Within HSEsol, cesium hexabromotantalate(V) (space group C2/c, No. 15) is found to have a computed least direct gap of 3.03 eV, a computed band gap with spin-orbit coupling of 2.79 eV, a density of 4.91 g/cm³ and an energy above competing phases of -63 meV/atom.

Within PBE+D3, zinc-blende boron arsenide is found to have a volume of 13.8 Å³ per atom. In experiments on BAs (F-43m), the volume is 13.63 Å³/atom (diffraction).

PbSnNb$_{6}$ (space group Pm$\bar{3}$, No. 200) was studied in r2SCAN, where its formation energy equals -0.10 eV per atom.

Within r2SCAN, Pt$_{2}$Th (space group I4/mmm, No. 139) (no spin) is found to have a formation energy of -1.33 eV per atom.

Within r2SCAN, RbB5C (space group Pm) is found to have a density of 3.46 g/cm³, an energy above competing phases of 8 meV/atom and a cohesive energy of 5.72 eV/atom.

SiCO$_{4}$ (space group C222$_{1}$, No. 20) (at 5 GPa) was studied in PBE0@PBE, where its computed smallest direct gap equals 9.370 eV.

Within rVV10, a sheet of WMoO6 (space group Pmc21) (2 layers) is found to have a cleavage energy of 0.47 J/m².

Hg5As2I4 (space group P21) was studied in r²SCAN+rVV10, where its density equals 7.35 g/cm³, its energy above competing phases equals 9 meV/atom and its cohesive energy equals 1.65 eV/atom.